DFT results

crystal  space group  case  functional  remark  result  measured
potassium neodymium tetraphosphate (KNdP$_{4}$O$_{12}$)  C2/c  -  r2SCAN  4f levels left out  E$_{hull}$ 0.0 meV per atom; density 3.37 g/cm^3  KNdP4O12 (monoclinic, P21): density 3.38 g/cm³ (from lattice constants)
Mg$_{3}$Co$_{2}$In$_{7}$  C2/c  -  r2SCAN  -  J$_{s}$ 0.057 T; spin polarization at E$_{F}$ 0.0 %  -
monoclinic ScNbO$_{4}$(010) with an orthorhombic Mg$_{2}$SiO$_{4}$(010) overlayer  -  -  r2SCAN+rVV10  -  W$_{sep}$ 1.72 J/m2; d$_{min}$ (film–substrate) 1.92 Å; interface dipole Δ -0.0543 eV  -
CsCuFe$_{2}$Br$_{8}$  C2/m  -  r2SCAN+U+rVV10  -  electron mass parallel to the b-axis 1.3 m_0  -
Ho$_{2}$CuS(0 1 0) surface  Cmcm  -  r2SCAN  -  surface energy γ 0.77 J/m2  -
CH$_{5}$S  Cc  -  r2SCAN+rVV10  -  hyperbolic bandwidth 2.71 eV; ⟨ε$_{2}$^inter⟩ (800–2500 nm) 0.01  -
PdNiSi  P4/nmm  -  r2SCAN  -  room-temperature resistivity 9.9 μΩ-cm  -
Cu$_{2}$GaAl$_{2}$  P-3m1  -  SevenNet-l3i5 (machine-learned potential)  -  incompressibility 100 GPa  -
yttrium tritelluride (YTe$_{3}$)  Cmcm  V$_\text{Te}^{0}$ defect, 4c site (0, 0.93, 0.25), under Te-rich conditions  r2SCAN+rVV10  -  ΔE$_{f}$ without atomic relaxation 0.74 eV  -
silver titanium phosphate (AgTi$_{2}$(PO$_{4}$)$_{3}$)  R-3c  -  r2SCAN  -  dimensionless Fröhlich hole–phonon coupling constant 5.36; h⁺ polaron binding energy 447 meV; average LO phonon energy 78 meV  -
CaAu2AlSi  I-4m2  -  r2SCAN  -  stiffness matrix element C$_{11}$ 130 GPa; stiffness matrix element C$_{12}$ 51.8 GPa; stiffness matrix element C$_{13}$ 86.9 GPa; stiffness matrix element C$_{33}$ 134 GPa; stiffness matrix element C$_{44}$ 31.7 GPa; stiffness matrix element C$_{66}$ 26.0 GPa  -
RbSnInBr$_{4}$Cl$_{2}$  C2  (001) biaxial strain, ε = -2.4%  LDA  -  theoretical band gap 1.87 eV  -
ZnNiPuO$_{6}$  C2/c  -  HSE06  -  theoretical minimum vertical gap between the valence and conduction bands 2.21 eV  -
MgZr2Ir2  P4/mbm  -  r2SCAN  -  ⟨ε$_{2}$^inter⟩ (800–2500 nm) 29  -
Li$_{2}$PbMoCl$_{8}$  P-1  -  HSE06  -  theoretical minimum vertical gap between the valence and conduction bands 1.55 eV  -
BaCu$_{2}$P$_{2}$  I4/mmm  -  v2-sregTM  -  density of states within about 0.2 eV of the Fermi energy 0.508 states/eV per atom  -
Rb$_{7}$Fe$_{2}$O$_{8}$  P2$_{1}$/c  -  r2SCAN+U  -  fully spin-polarised energy range at the top of the valence band 0.71 eV; conduction band edge splitting ΔE$_{c}$ between spin channels 1.42 eV  -
MgZnGe  P63/mmc  -  PET-OMAD-S (machine-learned potential)  -  elastic constant C$_{44}$ 23.09 GPa; Poisson's ratio from the Hill-averaged bulk and shear moduli 0.268; polycrystalline longitudinal sound velocity 4.495 km/s; v$_{t}$ (polycrystal) 2.531 km/s; Debye temperature derived from elastic moduli 318.0 K  -
Na$_{2}$IrH$_{7}$  C2/c  -  r2SCAN+rVV10  -  E$_{hull}$ 57 meV per atom; energy of cohesion 2.92 eV/atom; density 3.82 g/cm^3; formation enthalpy with spin-orbit coupling -0.300 eV/atom  -
beryllium telluride (BeTe)  P4$_{2}$/mnm  -  r2SCAN+D3(BJ)  -  average volume per atom 23.3 Å³ per atom  -
YMg2Al  P4/mmm  -  r2SCAN  -  incompressibility 53 GPa  -
tungsten dioxide (WO$_{2}$)  Fm-3m  -  r2SCAN+U  without LO-TO splitting  ω$_{max}$(Γ) 625 1/cm  -
V$_{6}$AlSn  Pm-3  -  r2SCAN  -  theoretical band gap 0.00 eV  -
Rb3Y2BiSe6  C2/m  -  r2SCAN shifted to the HSE06 gap + SOC  -  long-wavelength index of refraction 2.47; electronic contribution to the dielectric constant 6.12; index of refraction n for 589 nm light 2.74; long-wavelength Δn 0.179; refractive-index anisotropy at 589 nm 0.279; Abbe number 5.0  -
MgSeO$_{3}$·2H$_{2}$O  P2$_{1}$/c  n-type conduction  HSE06 + SOC  -  maximum PF/τ at 300 K 7.1 ×10¹⁰ W/(m K² s); maximum PF/τ at 600 K 16 ×10¹⁰ W/(m K² s); maximum PF/τ at 900 K 19 ×10¹⁰ W/(m K² s)  -
AlB2-type ScZn$_{2}$  -  -  r2SCAN  -  average volume per atom 17.1 Å³ per atom  -
Rb2NaTlBr4  P2/m  -  HSE06  -  theoretical band gap 4.35 eV  -
half-Heusler LiAlGe  -  -  PET-OMAD-S (machine-learned potential)  -  average volume per atom 17.6 Å³ per atom  volume 17.81 Å³/atom (293 K, diffraction)
trigonal CaMg$_{2}$N$_{2}$(10-11) with an orthorhombic InPO$_{4}$(010) overlayer  -  -  r2SCAN+rVV10  -  W$_{sep}$ 1.17 J/m2; d$_{min}$ (film–substrate) 1.96 Å; interface dipole Δ 3.63 eV  -
Ca$_{8}$Zn$_{4}$Ge$_{5}$Si$_{3}$O$_{28}$  P1  -  r2SCAN shifted to the HSE06 gap  -  long-wavelength index of refraction 1.72; electronic contribution to the dielectric constant 2.97; index of refraction n for 589 nm light 1.74; long-wavelength Δn 0.018; refractive-index anisotropy at 589 nm 0.018; Abbe number 53  -
Na$_{3}$InCr$_{2}$S$_{6}$  C2/m  -  r2SCAN  -  effective mass of holes in a direction inclined at 8° to [101] 1.2 m_0; hole effective mass along [010] 1.3 m_0; effective mass of holes in a direction inclined at 3° to [10−1] 2.7 m_0  -
Ti$_{3}$Si$_{4}$  Cmcm  -  r2SCAN+DMFT at 600 K with a fixed double counting, paramagnetic  -  energy gap from paramagnetic DMFT 0.0 eV; DMFT mass enhancement 1.15; Sommerfeld parameter γ per f.u. in dynamical mean-field theory (DMFT) 8.4 mJ/(mol K²); largest instantaneous local magnetic moment along one axis from DMFT 1.64 μB; maximum persistent local magnetic moment along one axis in the paramagnetic state (DMFT) 0.11 μB  -